K2LiAlF6 (R-3m, hexagonal axes, Z = 6, diffraction) | experimental | volume of the unit cell 753.5 Å³, or 12.56 Å³ per atom